Calculated properties

Formula	Symmetry	System	experiment	Functional	Result
rhombohedral CH6BF4N3	#160	pressure: 2 GPa	CH6BF4N3 (R3m) at ambient pressure: optical gap = 6.42 eV (UV transmission cut-off edge)	DFT-LDA	calculated direct band gap 5.764 eV
tetragonal Cs2ZnMgI2Br4	#139	-	-	HSE06 hybrid DFT	calculated direct band gap 2.332 eV; directionally averaged hole effective mass (harmonic mean) 0.909 m0
monoclinic BaHfP2O8	#12	-	-	HSE06 hybrid DFT	calculated direct band gap 6.832 eV
ZnSe (zinc selenide)	-	pressure: 1 GPa	ZnSe (cubic, F-43m) at ambient pressure: band gap = 2.67 eV (300 K)	DFT (PBEsol)	calculated direct band gap 1.297 eV
monoclinic CO2 (carbon dioxide)	#5	-	-	MVS	calculated direct band gap 8.829 eV
CuZnAlO3	P3m1	-	-	HSE06+D3(BJ)	calculated direct band gap 1.804 eV
chalcopyrite copper gallium telluride	-	-	band gap = 1.23 eV (chalcopyrite)	r2SCAN meta-GGA	calculated direct band gap 0.721 eV
CuAl3As2S2	P-4m2	-	-	r2SCAN meta-GGA	calculated direct band gap 1.641 eV
γ-GaSe	R3m	+1% uniaxial strain along [1-100]	unstrained GaSe (R3m): band gap = 2.0 eV	DFT-LDA	calculated direct band gap 0.671 eV
tetragonal LiZnAsO4	#82	-	-	MS-PBEl	calculated direct band gap 3.735 eV
monoclinic ordered Cd0.6Zn0.4Te	#8	(100)-plane biaxial strain: +1.6%	Cd0.6Zn0.4Te (alloy, F-43m): band gap = 1.84 eV (film, 4.5 K, exciton photoluminescence plus binding energy)	r2SCAN meta-GGA	calculated direct band gap 1.205 eV
orthorhombic AgCuS (silver copper sulfide)	#63	-	AgCuS (room-temperature orthorhombic (beta), Cmc21): band gap = 0.9 eV (optical diffuse reflectance)	HSE06 hybrid DFT	calculated direct band gap 1.088 eV